First-principles data

SrZn$_{5}$ (P6/mmm) by DFT (PBEsol) → frequency of the lowest Γ-point optical mode (negative values denote imaginary frequencies) 94.52 cm-1, average linear CTE at 300 K 21.78 10⁻⁶/K, linear thermal expansivity normal to the c-axis at 300 K 25.09 10⁻⁶/K, c-axis coefficient of thermal expansion (CTE) at 300 K 15.16 10⁻⁶/K, thermodynamic Grüneisen parameter γ$_{th}$ at 300 K 1.883, isobaric heat capacity at 300 K 151.92 J/(mol K)
purple plague (AuAl$_{2}$) by DFT (PBEsol) → frequency of the lowest Γ-point optical mode (negative values denote imaginary frequencies) 229.6 cm-1, average linear CTE at 300 K 10.18 10⁻⁶/K, thermodynamic Grüneisen parameter γ$_{th}$ at 300 K 1.660, isobaric heat capacity at 300 K 70.05 J/(mol K), S(298.15 K) 90.42 J/(mol K)
HfAu$_{2}$In (Fm$\bar{3}$m) by PET-OMAD-S (machine-learned potential) → frequency of the lowest Γ-point optical mode (negative values denote imaginary frequencies) 85.52 cm-1, average linear CTE at 300 K 13.65 10⁻⁶/K, thermodynamic Grüneisen parameter γ$_{th}$ at 300 K 2.590, isobaric heat capacity at 300 K 101.12 J/(mol K), S(298.15 K) 196.00 J/(mol K)
LaAcAl2O6 (P4/mmm), at: M by r2SCAN, harmonic → band-edge frequency ratio f$_{upper}$/f$_{lower}$ of the first phononic bandgap calculated with r2SCAN (1 if no gap exists) 1, DFT-r2SCAN zero point energy 68.1 meV per atom, r²SCAN-calculated S$_{vib}$ at 298 K 186 J/(mol K), lowest phonon frequency at the M point (r2SCAN, negative if imaginary) 58 cm-1
antifluorite dirhodium phosphide (Rh2P) by PBEsol, quasi-harmonic to first order, at constant pressure, with the electrons' part, if any → heat capacity at constant pressure at 300 K by PBEsol 68.1 J/(mol K)
TaCr2H3 (R-3m), element: H by PET-OMat, harmonic (on a structure that the potential relaxed and DFT didn't) → first phononic band gap edge ratio from a machine-learned interatomic potential (upper/lower, 1 when there is no gap) 3.72, zero-point energy from a machine-learned potential 136.8 meV per atom, MLIP vibrational entropy S$_{vib}$ at 298 K 103.8 J/(mol K), harmonic phonon heat capacity at 298 K calculated with a machine-learned potential 76.8 J/(mol K), centroid of the H partial VDOS from a machine-learned force field (MLFF) 1301 cm-1, one-dimensional root-mean-square displacement of hydrogen at 298 K (MLIP) 0.131 Å
trirutile zinc antimonate (ZnSb2O6), temperature: 300 by self-consistent phonons (a learned potential corrected by r2SCAN, on DFT's structure as the potential relaxed it when warm) → SCPH vibrational entropy S$_{vib}$ at 300 K (r2SCAN-corrected potential) 156.6 J/(mol K), dynamical stabilization temperature (SCPH, r2SCAN-corrected potential) 0.0 K, anharmonicity score at 300 K for classical nuclei from SCPH with an r²SCAN-corrected ML potential 0.17
La$_{2}$U$_{2}$O$_{9}$ (P$\bar{3}$m1) by r2SCAN, harmonic → band-edge frequency ratio f$_{upper}$/f$_{lower}$ of the first phononic bandgap calculated with r2SCAN (1 if no gap exists) 1, DFT-r2SCAN zero point energy 57.0 meV per atom, r²SCAN-calculated S$_{vib}$ at 298 K 290 J/(mol K), constant-volume heat capacity at 298 K (r2SCAN, harmonic approximation) 264 J/(mol K)
LaNi$_{4}$Ga (Cmmm), double counting: fixed, kelvin: 600 by PBEsol+DMFT at 600 K with a fixed double counting → share of the density of states projected onto magnetic ions at the poorer gap edge in dynamical mean-field theory (0 if there is no gap or a wide band sets it) 0.0 %, electronic heat capacity coefficient by DMFT 6.0 mJ/(mol K²)
rocksalt sodium bromide (NaBr) (Fm$\bar{3}$m) by DFT (PBE) → average linear CTE at 300 K 44.59 10⁻⁶/K, thermodynamic Grüneisen parameter γ$_{th}$ at 300 K 1.769, isobaric heat capacity at 300 K 52.20 J/(mol K), S(298.15 K) 89.10 J/(mol K); vs experiment: linear thermal expansion coefficient 42 10⁻⁶/K (rocksalt, 293 K), Grüneisen parameter 1.56 (298.15 K, thermodynamic), heat capacity 52.3 J/(mol K) (B1, 298 K), standard entropy 86.82 J/(mol K) (single crystal, 298.15 K, low-temperature calorimetry)
RuRhSb$_{2}$ (P2$_{1}$/c), element: Sb by PBEsol, harmonic, at constant volume → PBEsol harmonic phonon heat capacity C$_{V}$ at 298 K 94.4 J/(mol K)
magnesium thioaluminate (MgAl2S4) (I$\bar{4}$2m) by PBEsol, quasi-harmonic to first order, at constant pressure → heat capacity at constant pressure at 300 K by PBEsol 149.1 J/(mol K)
zirconium orthosilicate (ZrSiO4) (I4$_{1}$/amd), at 5 GPa by DFT (PBEsol) → frequency of the lowest Γ-point optical mode (negative values denote imaginary frequencies) 106.7 cm-1, average linear CTE at 300 K 2.028 10⁻⁶/K, thermodynamic Grüneisen parameter γ$_{th}$ at 300 K 0.573, isobaric heat capacity at 300 K 99.72 J/(mol K), S(298.15 K) 84.96 J/(mol K); vs experiment: ZrSiO4 (zircon, I41/amd) at ambient pressure: linear thermal expansion coefficient 4.5 10⁻⁶/K (298 to 1273 K, mean), Grüneisen parameter 0.89 (from thermal expansion, bulk modulus and specific heat, from elastic constants), heat capacity 101 J/(mol K), standard entropy 84 J/(mol K) (298 K)
B$_{2}$AlN$_{3}$ (P3m1) by DFT (PBEsol) → S(298.15 K) 37.770 J/(mol K)
Sr2Nb2O7 (Ima2) by a learned potential, harmonic, at constant volume, on a structure that the potential relaxed and DFT didn't → harmonic phonon heat capacity at 298 K calculated with a machine-learned potential 214 J/(mol K); vs experiment: Sr2Nb2O7 (Cmc21): heat capacity 216.6 J/(mol K) (298.15 K)
cristobalite-type boron orthophosphate (BPO4) by PET-OMAD-S (machine-learned potential) → frequency of the lowest Γ-point optical mode (negative values denote imaginary frequencies) 223.1 cm-1, average linear CTE at 300 K 3.540 10⁻⁶/K, linear thermal expansivity normal to the c-axis at 300 K 5.604 10⁻⁶/K, c-axis coefficient of thermal expansion (CTE) at 300 K -0.588 10⁻⁶/K, thermodynamic Grüneisen parameter γ$_{th}$ at 300 K 0.264, isobaric heat capacity at 300 K 80.16 J/(mol K); vs experiment: linear thermal expansion coefficient 9.4 10⁻⁶/K (powder, 298 to 1173 K, high-temperature X-ray diffraction), linear thermal expansion coefficient 12.9 10⁻⁶/K (powder, in the basal plane, 298 to 1173 K, high-temperature X-ray diffraction), linear thermal expansion coefficient 2.1 10⁻⁶/K (powder, along c, 298 to 1173 K, high-temperature X-ray diffraction)
alpha-Ga2O3 (R-3c), at 12 GPa by DFT (PBEsol) → frequency of the lowest Γ-point optical mode (negative values denote imaginary frequencies) 166.0 cm-1, average linear CTE at 300 K 5.045 10⁻⁶/K, thermodynamic Grüneisen parameter γ$_{th}$ at 300 K 1.255, isobaric heat capacity at 300 K 91.10 J/(mol K), S(298.15 K) 78.10 J/(mol K); vs experiment: Ga2O3 (C2/m) at ambient pressure: standard entropy 85.03 J/(mol K) (298 K); Ga2O3 (α (corundum), R-3c) at ambient pressure: linear thermal expansion coefficient 11 10⁻⁶/K (powder, along c); Ga2O3 (β, C2/m) at ambient pressure: heat capacity 92.05 J/(mol K) (300.79 K, corrected for impurities)
perovskite potassium magnesium trifluoride (KMgF3) by PET-OMAD-S (machine-learned potential) → average linear CTE at 300 K 18.64 10⁻⁶/K, thermodynamic Grüneisen parameter γ$_{th}$ at 300 K 1.430, isobaric heat capacity at 300 K 110.80 J/(mol K), S(298.15 K) 125.35 J/(mol K); vs experiment: Grüneisen parameter 1.6
YPdSn (Pnma) by a learned potential, quasi-harmonic to first order, at constant pressure, on a structure that the potential relaxed and DFT didn't → constant-pressure heat capacity at 300 K from a machine-learning potential 73.5 J/(mol K)
DyMg5CuAg3 (P4mm) by a learned potential, quasi-harmonic to first order, at constant pressure, on a structure that the potential relaxed and DFT didn't → constant-pressure heat capacity at 300 K from a machine-learning potential 246 J/(mol K)
KBaAlF6 (F-43m) by PBEsol, harmonic → ω$_{upper}$/ω$_{lower}$ for the first phonon band gap (PBEsol, 1 if none) 1.39, zero-point vibrational energy calculated with PBEsol 48.9 meV per atom, harmonic lattice entropy at 298 K from PBEsol phonons 251.1 J/(mol K)
Pt$_{2}$AlTaO$_{8}$ (Imm2) by r2SCAN, quasi-harmonic to first order, at constant pressure, with the electrons' part, if any → C$_{P}$ (r²SCAN, T = 300 K) 214 J/(mol K)
Rb$_{3}$Mo$_{7}$S$_{14}$F$_{3}$ (P$\bar{1}$) by r2SCAN+rVV10, harmonic, at constant volume → constant-volume heat capacity at 298 K (r2SCAN, harmonic approximation) 580 J/(mol K)
hexagonal SnAgLa$_{3}$S$_{7}$ (P6$_{3}$, No. 173) by a learned potential, harmonic, at constant volume, on a structure that the potential relaxed and DFT didn't → harmonic phonon heat capacity at 298 K calculated with a machine-learned potential 276 J/(mol K)